Simulation summary

Al2 Ru3 Ti1 [P-3m1, #164]; DFT-r2SCAN; N(E) within ~0.2 eV of E_F: 0.548 states/eV per atom; direction-averaged ω_p: 4.682 eV; ω_p (basal plane): 4.870 eV; Drude plasma frequency for light polarized along c: 4.279 eV; (ρλ)_avg over directions: 10.85 10⁻¹⁶ Ω m²; ρλ perpendicular to the c-axis: 10.36 10⁻¹⁶ Ω m²
Mo2CSi [P-6m2]; DFT-PBEsol; N(E) within ~0.2 eV of E_F: 0.391 states/eV per atom; Fermi-surface average of v_F: 4.322 10⁵ m/s; G_VRH: 160.8 GPa; Hill Young's modulus E_H: 403.6 GPa; single-crystal elastic constant C11: 425.0 GPa; single-crystal elastic constant C12: 174.6 GPa
C2 Nb1 Si1 [R3m, #160]; DFT-PBEsol; N(E) within ~0.2 eV of E_F: 0.461 states/eV per atom; Fermi-surface average of v_F: 3.406 10⁵ m/s; G_VRH: 78.25 GPa; Hill Young's modulus E_H: 207.8 GPa; single-crystal elastic constant C11: 371.2 GPa; single-crystal elastic constant C12: 116.6 GPa
Mo2 Nb1 Ta1 [Fm-3m, #225]; DFT (LDA); N(E) within ~0.2 eV of E_F: 0.569 states/eV per atom; Fermi-surface average of v_F: 8.312 10⁵ m/s
L12 lanthanum tristannide, in the unit cell of LaPb3; DFT-PBEsol; N(E) within ~0.2 eV of E_F: 0.646 states/eV per atom
GeSb2Se2Te2 [R-3m], (10-11) surface, 7.1 Å film; DFT-r2SCAN; N(E) within ~0.2 eV of E_F: 0.358 states/eV per atom
NiCuIn [I4mm]; DFT-PBEsol; N(E) within ~0.2 eV of E_F: 0.482 states/eV per atom; Fermi-surface average of v_F: 6.913 10⁵ m/s; G_VRH: 27.91 GPa; Hill Young's modulus E_H: 78.54 GPa; single-crystal elastic constant C11: 145.4 GPa; single-crystal elastic constant C12: 142.3 GPa
Al3 N2 P1 [P3m1, #156], in the unit cell of Ga3N2P; DFT-PBE; N(E) within ~0.2 eV of E_F: 0.073 states/eV per atom
lanthanum hexaboride [Pm-3m, #221], pressure: 5 GPa; DFT-r2SCAN; N(E) within ~0.2 eV of E_F: 0.120 states/eV per atom
C3 Ti1 Zr2 [P-3m1, #164]; PBEsol+SOC; N(E) within ~0.2 eV of E_F: 0.152 states/eV per atom
Cd1 S2 Sn1 [P3m1, #156], in the unit cell of CdZnS2; DFT-r2SCAN; N(E) within ~0.2 eV of E_F: 0.087 states/eV per atom
metallic lithium [Fm-3m, #225]; DFT-PBEsol; N(E) within ~0.2 eV of E_F: 0.499 states/eV per atom; Fermi-surface average of v_F: 7.917 10⁵ m/s; G_VRH: 5.67 GPa; Hill Young's modulus E_H: 14.97 GPa; single-crystal elastic constant C11: 16.19 GPa; single-crystal elastic constant C12: 12.61 GPa [experiment: Li (Im-3m): Young's modulus = 10.7 GPa (298 K, Hill average of elastic constants measured by nanoindentation); Li (bcc, Im-3m): shear modulus = 4.23 GPa]
Zr2VCN2 [I4mm]; DFT-PBEsol (remark: doubtful); N(E) within ~0.2 eV of E_F: 0.545 states/eV per atom; G_VRH: 158.3 GPa; Hill Young's modulus E_H: 395.1 GPa; single-crystal elastic constant C11: 466.1 GPa; single-crystal elastic constant C12: 202.2 GPa; single-crystal elastic constant C13: 114.8 GPa
niobium(IV) selenide, 2D sheet; PBE+D3(BJ); N(E) within ~0.2 eV of E_F: 0.885 states/eV per atom
Ag2 Al1 Ti1 [P4mm, #99]; WC; N(E) within ~0.2 eV of E_F: 0.619 states/eV per atom; Fermi-surface average of v_F: 3.894 10⁵ m/s
yttrium hexaboride [Pm-3m, #221], pressure: 7.5 GPa; DFT-PBE; N(E) within ~0.2 eV of E_F: 0.117 states/eV per atom